* RbBr(100) [Fm3̄m] deposited on Rb₂PtCl₆(100) [Fm3̄m]: r²SCAN+rVV10 work of separation 0.173 J/m², shortest distance across 3.49 Å, interface dipole 0.0620 eV
* Sn₂Na₃ClF₆ (R3̄c): DFT-PBE theoretical band gap 3.4 eV; vs expt.: optical gap 3.88 eV (UV-vis-NIR diffuse reflectance edge)
* RbAc2PaS6 (R3): r²SCAN+rVV10 shifted to the HSE06 gap onset of direct absorption at 1 per μm 3.56 eV, theoretical onset above band gap 0.25 eV, onset of direct absorption at 10 per μm 3.66 eV, direct absorption at 589 nm 0.00 per μm, efficiency of an ideal solar cell 0.5 μm thick by direct absorption 1.3 %
* C₁₂H₃₂Cl₂CuN₄O₈ (P1̄): r²SCAN+rVV10 magnetisation 0.023 T
* Ga₂ZnTe₂S₂ (P1), hole transport: r²SCAN + spin-orbit coupling highest power factor over relaxation time (300 K) 9.1 ×10¹⁰ W/(m K² s), highest power factor over relaxation time (600 K) 24 ×10¹⁰ W/(m K² s), highest power factor over relaxation time (900 K) 38 ×10¹⁰ W/(m K² s)
* PtCo₄Fe₃ (P4/mmm): DFT-r2SCAN resistivity times mean free path along worst axis 11.3 ×10⁻¹⁶ Ω m², spin polarisation of current 71 %
* PtRuO4 (I41md): DFT-r2SCAN bulk over shear modulus 2.78, longitudinal sound speed 6.49 km/s, transverse sound speed 3.20 km/s, mean sound speed 3.59 km/s, Debye temperature 485 K, minimum lattice thermal conductivity 1.5 W/(m K)
* CrCaC (P4/nmm): DFT-r2SCAN (remark: The state that began with all its spins parallel has moments of quite other sizes, and lies 48 meV per spin above this order in r2SCAN+rVV10, which is far less than in the model. So its spins don't follow the model, and none of these values can be relied on) Neel temperature 427 K, mean field temperature 664 K, Curie Weiss temperature -219 K, magnon bandwidth 433 meV
* Zr₂ScCaN₄ (Imma): DFT-r2SCAN unscreened plasma energy of free electrons 4.68 eV, least unscreened plasma energy over polarisations 4.49 eV, lowest plasmon 1.72 eV, width of clear window above plasmon 0.84 eV, sunlight absorbed by an opaque piece 54 %, daylight through a 10 nm film 90 %
* Al₂Cu₃Pd₃ (Pmmm): DFT-r2SCAN reflectance (450 nm) 54 %, reflectance (550 nm) 60 %, reflectance (633 nm) 63 %, reflectance (650 nm) 64 %
* Ga₁₆Ru₇Zr₆ (Fm3̄m): DFT-r2SCAN (remark: metallic, and in good metals electrons carry most of the heat) bulk over shear modulus 2.36, longitudinal sound speed 5.29 km/s, transverse sound speed 2.75 km/s, mean sound speed 3.08 km/s, Debye temperature 363 K, minimum lattice thermal conductivity 0.94 W/(m K)
* PtPdSb (Pnma): DFT-r2SCAN interband ε2 (0.5 eV) 71, interband ε2 (0.75 eV) 35, interband ε2 (1 eV) 34, interband ε2 (1.25 eV) 26, interband ε2 (1.5 eV) 21, interband ε2 (2 eV) 14
* Ga₂Rb₃F₉ (P6₃/mmc): DFT-r2SCAN mean Bader basin volume (Rb) 25.9 Å³, mean Bader basin volume (Ga) 6.6 Å³, mean Bader basin volume (F) 16.0 Å³
* vacancy-ordered double perovskite Rb2PdBr6 (Fm-3m): r²SCAN+rVV10 highest phonon frequency 262 cm-1, highest longitudinal phonon frequency at gamma 262 cm-1, mean phonon frequency 105 cm-1, Debye temperature of the mean phonon frequency 202 K, widest phonon gap 50 cm-1, zero point energy 19.5 meV/atom
* 6H-Ta₂Ba₄O₉ (P6₃/m), O vacancy (V_O): DFT-HSE06 (remark: further charges may be stable; From another starting structure this defect rearranged the whole cell, so a lower form exists, its energies are upper limits, and its levels may be wrong) transition level above valence band (+2/+1) 3.22 eV, transition level below conduction band (+2/+1) 2.37 eV, transition level above valence band (+1/0) 3.77 eV, transition level below conduction band (+1/0) 1.82 eV, transition level above valence band (0/-1) 5.33 eV, transition level below conduction band (0/-1) 0.26 eV
* SnHfCu₂ (P6₃/mmc): DFT-r2SCAN mean Bader basin volume (Cu) 14.9 Å³, mean Bader basin volume (Hf) 14.8 Å³, mean Bader basin volume (Sn) 21.7 Å³